r2SCAN+rVV10 predicts that Ge41S59 glass (remark: a learned potential made the glass) has a density ρ of 3.17 g/cm³.
r2SCAN+U gives orthorhombic CaFe2O4 (space group Pmmn) a computed direct gap Eg^dir of 1.55 eV. As measured, CaFe2O4 (orthorhombic, Pnma) has a band gap of 1.9 eV.
r2SCAN+rVV10 predicts that orthorhombic TlAgMgSe2 (space group Cmme) has a me*[001] of 0.29 m_0, an effective electron mass in the b direction of 0.30 m_0 and an electron effective mass along a of 0.31 m_0.
r2SCAN+rVV10 predicts that orthorhombic BaAg2SiTe2Se2 (space group Fmm2) has a minimum silicon–selenium bond distance d_min of 2.27 Å, a minimum silicon–tellurium bond distance d_min of 2.51 Å, a minimum silver–tellurium bond distance d_min of 2.77 Å and a minimum barium–selenium bond distance d_min of 3.43 Å.
DFT-PBE predicts that zinc-blende BN has a volume of 6.0 Å^3/atom. In experiments on it, the volume is 5.91 Å³/atom (diffraction).
DFT-r2SCAN predicts that tetragonal Ba2Cu6As5 (space group I4/mmm) has an average partial charge on barium by Bader partitioning of 1.33 e, an average partial charge on copper by Bader partitioning of 0.21 e and an average partial charge on arsenic by Bader partitioning of -0.78 e.
r2SCAN+rVV10 gives Y6SnSe4 (space group Cmcm) a zz component of the Sn electric-field-gradient tensor in its principal axis system of -10.6 ×10²¹ V/m² and an electric field gradient asymmetry η at the tin nucleus of 0.55.
DFT-r2SCAN gives tetragonal BaPr2CoS5 (space group I4/mcm) (at 300 K) a κL of 1.5 W/(m·K), a lattice thermal conductivity κl in the absence of isotopic disorder of 1.5 W/(m·K), a phonon thermal conductivity κph in grains of size 100 nm of 1.2 W/(m·K), a lattice thermal diffusivity (D_lat) of 0.93 mm²/s, a volumetric specific heat at constant volume of 1.63 MJ/(m³ K) and a heat-capacity-weighted relative anharmonic linewidth (% of phonon frequency) of 3.2.
DFT-HSE06 gives hexagonal MgCN2 (space group P63/mmc) a computed bandgap energy of 4.94 eV.
r2SCAN+rVV10 predicts that orthorhombic SrTeSe2 (space group Cmc21) has a ΔEf of -1.15 eV per atom.
r2SCAN with HSE06 band edges predicts that Sc at the Si position (Sc_Si) in orthorhombic Si2ON2 (space group Cmc21) (remark: further charges may be stable) has an acceptor ionization energy (-1/0) of 1.39 eV and a (-1/0) charge transition level below the CBM of 5.21 eV.
r2SCAN with HSE06 band edges gives Si at the vanadium position (Si_V) in ilmenite-type CuVO3 (space group R-3) an unpaired electron count at charge 0 of 1 and an unpaired electron count at charge -1 of 0.00.
r2SCAN + SOC predicts that Fe3Rh4Ga (space group P4/mmm) has a magnetic polarization J (spin only) of 1.45 T.
DFT-PBEsol predicts that hexagonal Pu2Ni (space group P-62m) (remark: not the ground state) has a density of states within about 0.2 eV of the Fermi energy of 3.807 states/eV per atom, a spin polarization near EF of 74.75 % and a largest local spin magnetic moment μ_spin of 4.946 μB.
DFT-r2SCAN predicts that tetragonal SrMg4Au2 (space group P42/mnm) has a volume of 22.9 Å^3/atom.
r2SCAN+rVV10 gives non-crystalline hafnium silicon aluminum oxide (Si/(Hf+Si+Al) = 0.24, Al/(Hf+Si+Al) = 0.23) (remark: a learned potential made the glass) a density ρ of 6.42 g/cm³.
r2SCAN+rVV10 predicts that CaN2F2 (space group C2/m) has an effective hole mass for density of states calculations of 26 m_0, a 300 K effective density of valence-band states NV of 3.3e+21 per cm³ and a VB1–VB2 splitting of 0.09 eV.
r2SCAN+rVV10 with HSE06 band edges predicts that monoclinic Nb2O5(100)/trigonal SrMg2Sb2(0001) has a valence band step from SrMg2Sb2 to Nb2O5 of -4.00 eV and a conduction band step from SrMg2Sb2 to Nb2O5 of -1.19 eV.
DFT-r2SCAN gives MAX-phase V2GeC a G (polycrystalline average) of 108 GPa, an isotropic modulus of elasticity E of 273 GPa, a polycrystalline Poisson's ratio ν of 0.268, an elastic modulus C11 of 301 GPa, an elastic modulus C12 of 132 GPa and an elastic modulus C13 of 148 GPa.
HSEsol gives ScAu6Bi (space group P4/mmm) a computed bandgap energy of 0.00 eV.
r2SCAN with HSE06 band edges predicts that the Zr self-interstitial (Zr_i) in monoclinic ZrSi2O6 (space group C2/c) has an unpaired electron count at charge +4 of 0.00, an unpaired electron count at charge +3 of 1, an unpaired electron count at charge +2 of 2, an unpaired electron count at charge +1 of 3, an unpaired electron count at charge 0 of 2 and an unpaired electron count at charge -1 of 1.
DFT-r2SCAN predicts that monoclinic Fe8Co2Si(100) surface (space group C2/m) (13.7 Å film) has a work function Φ of 4.36 eV.
TASK gives an atomically thin sheet of monoclinic InRhBr6 (space group C2) (2 layers) a valence band maximum below the vacuum level of 6.84 eV.
DFT-r2SCAN predicts that V3Ni (space group Pm-3n) has a max. atomic-sphere spin moment ms of 0.45 μB.
HSE12s gives tetragonal YFe2GeSi (space group I4mm) (remark: doubtful: the cell isn't fully relaxed) a net spin moment of 1.20 μ_B/atom.
HSE06 + SOC gives valence-band holes in triclinic Ag2PdSnF8 (space group P-1) (remark: The holes are so heavy that they may hop rather than move in bands, which the calculation assumes) a Seebeck coefficient at 900 K and a carrier concentration of 1e+18 cm⁻³ of 824 uV/K, a Seebeck coefficient at 900 K and a carrier concentration of 1e+19 cm⁻³ of 625 uV/K, a Seebeck coefficient at 900 K and a carrier concentration of 1e+20 cm⁻³ of 427 uV/K and a Seebeck coefficient at 900 K and a carrier concentration of 1e+21 cm⁻³ of 224 uV/K.
r2SCAN+rVV10 gives trigonal La3AsTe2 (space group P-3m1) a volume of 32.2 Å^3/atom.
HSE06 + SOC predicts that holes in Ba2Ta2O7 (space group Imma) has a Seebeck coefficient at 600 K and a carrier concentration of 1e+18 cm⁻³ of 742 uV/K, a Seebeck coefficient at 600 K and a carrier concentration of 1e+19 cm⁻³ of 544 uV/K, a Seebeck coefficient at 600 K and a carrier concentration of 1e+20 cm⁻³ of 346 uV/K and a Seebeck coefficient at 600 K and a carrier concentration of 1e+21 cm⁻³ of 152 uV/K.
r2SCAN+rVV10 predicts that trigonal NaAgPuI6 (space group P312) has an energy offset ΔE to the next same-spin valence band of 0.00 eV.
r2SCAN shifted to the HSE06 gap gives monoclinic AgBiO2 (space group C2/m) a computed absorption onset relative to the band gap of 0.76 eV, a direct-transition absorption onset at α = 10 × 10⁴ cm⁻¹ of 3.55 eV, a direct-transition absorption coefficient α(589 nm) of 0.00 per μm and an ideal solar cell efficiency η (thickness L = 0.5 μm, direct absorption) of 1.8 %.
r2SCAN with HSE06 band edges predicts that Sr vacancy in SrLaMgTaO6 (space group Pc) (in the growth that favours it most) has a formation energy (EF = Eg/2) of 0.45 eV.
DFT-r2SCAN predicts that tetragonal TiCoNi2 (space group P4/mmm) has a ħω_p of 3.21 eV, a root-mean-square Fermi velocity of 3.23 ×10⁵ m/s, a ρ0λ product of 21.3 ×10⁻¹⁶ Ω m², a lowest plasma frequency ωp of 3.03 eV, a max. plasma freq. of 3.53 eV and a resistivity × MFP along the best axis of 16.5 ×10⁻¹⁶ Ω m².